First-principles data

trigonal WMo₂N₃ (P3m1, #156) was studied in r2SCAN meta-GGA, where its volume equals 10.1 Å³ per atom.

monoclinic Sc₂Ge₂Se₇ (C2/m, #12) was studied in MACE-MPA-0 (machine-learned potential), where its volume equals 28.4 Å³ per atom.

monoclinic Sr₂MgHg₃ (Cm, #8) was studied in r2SCAN meta-GGA, where its volume equals 28.6 Å³ per atom.

Cr2CoNi5 (I4/mmm) was studied in r2SCAN meta-GGA (remark: doubtful), where its volume equals 11.0 Å³ per atom.

Within r2SCAN meta-GGA, tetragonal ScCuAg (P4/nmm, #129) is found to have a volume of 16.7 Å³ per atom.

Within EAM (force field), Ag3Cu (Pmmn) is found to have a volume of 16.1 Å³ per atom.

Within r²SCAN+rVV10, monoclinic Cs₂YPuS₄ (P2/m, #10) is found to have a volume of 29.4 Å³ per atom.

monoclinic Fe₂Te₄O₁₁ (P2₁/c, #14) was studied in r²SCAN+U, where its volume equals 14.5 Å³ per atom. In the lab, Fe2Te4O11 (P21/c) shows a volume of 14.27 Å³/atom (diffraction).

monoclinic RbAuBr₃ (C2/m, #12) was studied in r²SCAN+rVV10, where its volume equals 32.4 Å³ per atom. In experiments on it, the volume is 33.93 Å³/atom (diffraction).

Within r2SCAN meta-GGA, MgVCoRu (F-43m) is found to have a volume of 13.0 Å³ per atom.

Within HSE06 hybrid DFT, monoclinic Ca₂ErTaO₆ (Pc, #7) is found to have a volume of 13.0 Å³ per atom.

Within r2SCAN meta-GGA, CsRb2Au3Sb2 (R-3m) is found to have a volume of 34.6 Å³ per atom.

Within DFT (PBEsol), rhombohedral ZnHfS₃ (R3̄c, #167) is found to have a volume of 20.4 Å³ per atom.

Within GFN1-xTB (tight binding), α-tin is found to have a volume of 34.4 Å³ per atom. In experiments on Sn (Fd-3m), the volume is 34.19 Å³/atom (diffraction).

Within PET-MAD-S 1.6 (machine-learned potential), cubic MgLaCuZn (F4̄3m, #216) is found to have a volume of 21.0 Å³ per atom.

Within r2SCAN meta-GGA, double perovskite LiLa₂NbO₆ ((001) plane strained biaxially by -1.2%) is found to have a volume of 12.7 Å³ per atom.